Computed values

1. Pd4InAl3 (space group R3): r²SCAN energy above hull 44 meV/atom, cohesive energy 4.49 eV/atom, states at Fermi level 0.27 per eV per atom, unenhanced Sommerfeld coefficient 5.12 mJ/(mol K²), density 8.42 g/cm³
2. LuGeSe3 (space group R-3): r2SCAN+rVV10, harmonic, at constant volume harmonic heat capacity at 298 K by r2SCAN 118.5 J/(mol K)
3. non-crystalline Hf-Al-Zr-O (cation ratio Hf:Al:Zr = 59:36:5): r2SCAN+rVV10 (remark: a learned potential made the glass) vibrational entropy at 300 K 2.14 k_B per atom, zero-point energy 75.1 meV/atom
4. Cu4Ni15Cr (space group P4/mmm): r²SCAN energy above hull 47 meV/atom, cohesive energy 4.40 eV/atom, states at Fermi level 0.89 per eV per atom, unenhanced Sommerfeld coefficient 41.8 mJ/(mol K²), density 9.17 g/cm³
5. MnSiO3 (space group Pbcn): r2SCAN+U isochoric heat capacity (50 K) 12.5 J/(mol K), isochoric heat capacity (100 K) 35.0 J/(mol K), isochoric heat capacity (200 K) 66.5 J/(mol K), isochoric heat capacity (298 K) 85.5 J/(mol K), isochoric heat capacity (600 K) 110.0 J/(mol K), isochoric heat capacity (1000 K) 119.0 J/(mol K) [expt.: MnSiO3 (rhodonite, P-1): heat capacity 86.36 J/(mol K) (298 K)]
6. Cr4ZnCuSe8 (space group F-43m): r²SCAN vibrational entropy (50 K) 41 J/(mol K), vibrational entropy (100 K) 146 J/(mol K), vibrational entropy (200 K) 329 J/(mol K), vibrational entropy (298 K) 456 J/(mol K), vibrational entropy (600 K) 692 J/(mol K), vibrational entropy (1000 K) 868 J/(mol K)
7. NbZrO4 (space group I41md): PBEsol+DMFT electronic heat capacity coefficient γ 20.268 mJ/(mol K²)
8. Al2NiDy2Ca2Sr2O11 (space group C2/m): first-order quasi-harmonic phonons in HSE06 (with r2SCAN's k-mesh correction) mean linear thermal expansion at 300 K by HSE06 11.8 10⁻⁶/K, mean linear thermal expansion from 300 to 1000 K by HSE06 13.3 10⁻⁶/K, mean Grüneisen parameter at 300 K by HSE06 1.98, thermal pressure coefficient at 300 K by HSE06 5.35 MPa/K, Reuss bulk modulus at 300 K by HSE06 146.8 GPa, heat capacity at constant pressure at 300 K by HSE06 402 J/(mol K)
9. amorphous Ge72Si15Bi13 oxide: r2SCAN+rVV10 (remark: a learned potential made the glass; the cells have voids) vibrational entropy at 300 K 2.39 k_B per atom, zero-point energy 79.7 meV/atom
10. K3LiU2S6 (space group C2/m): r2SCAN+rVV10 energy above hull 1 meV/atom, cohesive energy 4.63 eV/atom, states at Fermi level 0.18 per eV per atom, unenhanced Sommerfeld coefficient 4.9 mJ/(mol K²), density 4.30 g/cm³, formation energy with spin-orbit coupling -1.733 eV/atom
11. PtTiBa2O6 (space group Fm-3m): r²SCAN lowest optical phonon at the zone centre (negative if imaginary) 130.9 cm⁻¹, mean linear thermal expansion coefficient at 300 K 8.741 10⁻⁶/K, mean Grüneisen parameter at 300 K 1.818, heat capacity at constant pressure at 300 K 205.1 J/(mol K), entropy at 298.15 K 218.0 J/(mol K)
12. VU3K3Se8 (space group R-3m): r2SCAN+rVV10 energy above hull 24 meV/atom, cohesive energy 4.67 eV/atom, states at Fermi level 0.24 per eV per atom, unenhanced Sommerfeld coefficient 8.5 mJ/(mol K²), density 5.59 g/cm³, formation energy with spin-orbit coupling -1.511 eV/atom
13. Co2Si (space group P-62m): PBEsol+DMFT electronic heat capacity coefficient γ 20.043 mJ/(mol K²)
14. AlYScMg (space group F-43m): PBEsol lowest optical phonon at the zone centre (negative if imaginary) 184.6 cm⁻¹, mean linear thermal expansion coefficient at 300 K 12.53 10⁻⁶/K, mean Grüneisen parameter at 300 K 1.324, heat capacity at constant pressure at 300 K 96.04 J/(mol K), entropy at 298.15 K 125.76 J/(mol K)
15. SrIrCl6 (space group C2/m): r2SCAN+rVV10 energy above hull 70 meV/atom, cohesive energy 3.63 eV/atom, states at Fermi level 0.15 per eV per atom, unenhanced Sommerfeld coefficient 2.72 mJ/(mol K²), density 4.13 g/cm³, formation energy with spin-orbit coupling -1.471 eV/atom
16. IrRh4Ni (space group C2/c): r²SCAN energy above hull 46 meV/atom, cohesive energy 5.56 eV/atom, states at Fermi level 1.22 per eV per atom, unenhanced Sommerfeld coefficient 17.28 mJ/(mol K²), density 13.65 g/cm³, formation energy with spin-orbit coupling 0.024 eV/atom
17. AuPdSb2 (space group P-3m1): PBEsol+DMFT electronic heat capacity coefficient γ 3.840 mJ/(mol K²)
18. TaYGe (space group P4/nmm): r2SCAN, harmonic, at constant volume harmonic heat capacity at 298 K by r2SCAN 71.1 J/(mol K)
19. cubic VSrO3 (space group Pm-3m): r²SCAN energy above hull 0.0 meV/atom, cohesive energy 6.04 eV/atom, states at Fermi level 0.27 per eV per atom, unenhanced Sommerfeld coefficient 3.20 mJ/(mol K²), density 5.47 g/cm³ [expt.: Sommerfeld coefficient 8.2 mJ/(mol K²) (from about 0.5 to 20 K, by heat-pulse calorimetry, on a polycrystal)]
20. Th2Ni17-type Zn17Gd2: r²SCAN energy above hull 0.0 meV/atom, cohesive energy 2.01 eV/atom, states at Fermi level 0.22 per eV per atom, unenhanced Sommerfeld coefficient 9.9 mJ/(mol K²), density 8.01 g/cm³
21. InNi2 (space group Cmcm), uniaxial [100] strain of -1.5%: PBEsol+DMFT electronic heat capacity coefficient γ 6.816 mJ/(mol K²)
22. InMoCa2N (space group P4/mmm): PBEsol+DMFT electronic heat capacity coefficient γ 51.95 mJ/(mol K²)
23. GeRu2O6 (space group P-31m): PBEsol+DMFT electronic heat capacity coefficient γ 45.009 mJ/(mol K²)
24. Rh3Cr (space group Pm-3m): PBEsol+DMFT electronic heat capacity coefficient γ 36.192 mJ/(mol K²)
25. MoV2SiO6 (space group P1): r2SCAN+U vibrational entropy (100 K) 22 J/(mol K), vibrational entropy (200 K) 81 J/(mol K), vibrational entropy (298 K) 142 J/(mol K), vibrational entropy (600 K) 285 J/(mol K), vibrational entropy (1000 K) 405 J/(mol K)
26. TiWTa2C4 (space group I-4m2), (100) surface plane, 4.4 Å slab: PBEsol+DMFT electronic heat capacity coefficient γ 6.808 mJ/(mol K²)
27. Ag3IrY4 (space group R-3m): r²SCAN energy above hull 0.0 meV/atom, cohesive energy 4.52 eV/atom, states at Fermi level 0.69 per eV per atom, unenhanced Sommerfeld coefficient 12.96 mJ/(mol K²), density 7.96 g/cm³, formation energy with spin-orbit coupling -0.490 eV/atom
28. Sn2Ga3In2 (space group P-1): r²SCAN energy above hull 86 meV/atom, cohesive energy 2.75 eV/atom, states at Fermi level 0.34 per eV per atom, unenhanced Sommerfeld coefficient 5.60 mJ/(mol K²), density 6.58 g/cm³, formation energy with spin-orbit coupling 0.086 eV/atom
29. Fe5SbAs3 (space group Imm2), +6.75% shear strain between [001] and [100]: PBEsol+DMFT electronic heat capacity coefficient γ 93.06 mJ/(mol K²)
30. Pt4Li3Ge (space group Im-3m): r2SCAN, harmonic ratio of the lowest phonon gap's upper edge to its lower (1 if there is no gap) by r2SCAN 1.28, zero-point energy by r2SCAN 44.2 meV per atom, vibrational entropy at 298 K by r2SCAN 240.0 J/(mol K)
31. TiHf4C5 (space group I4/m), (100) surface plane, 3.6 Å slab: PBEsol+DMFT electronic heat capacity coefficient γ 12.63 mJ/(mol K²)
32. NbP4O12 (space group C2/c): r²SCAN isochoric heat capacity (50 K) 42 J/(mol K), isochoric heat capacity (100 K) 104 J/(mol K), isochoric heat capacity (200 K) 201 J/(mol K), isochoric heat capacity (298 K) 262 J/(mol K), isochoric heat capacity (600 K) 357 J/(mol K), isochoric heat capacity (1000 K) 396 J/(mol K)